DFT results

tetragonal AuCo$_{2}$Zr$_{2}$ in No. 127 by r2SCAN meta-GGA => calculated band gap 0.00 eV
Cs3HgH5 in I4/mcm by HSE06 hybrid DFT => calculated band gap 3.70 eV
orthorhombic Mo$_{3}$WNb in No. 63 by GAM => calculated band gap 0.00 eV
monoclinic BaTi$_{2}$O$_{5}$ (BT2) in No. 5 by GGA-PBEsol => calculated band gap 2.11 eV [experiment: optical gap 3.4 eV (roughly, at an unstated temperature, from the optical absorption edge, on a single crystal)]
Hf3Tc2Tl in P4/mmm by r2SCAN meta-GGA => calculated band gap 0.00 eV
PtS2Cl6 in P-1, at 4 GPa by HSE06+D3(BJ) => calculated band gap 2.99 eV
trigonal TiHf$_{2}$Se$_{3}$Te$_{3}$ in No. 156 by HSE06 hybrid DFT => calculated band gap 0.00 eV
monoclinic Ca$_{2}$SiF$_{8}$ in No. 12, constrained to the Sr$_{2}$SiF$_{8}$ lattice by HSE06 hybrid DFT => calculated band gap 8.84 eV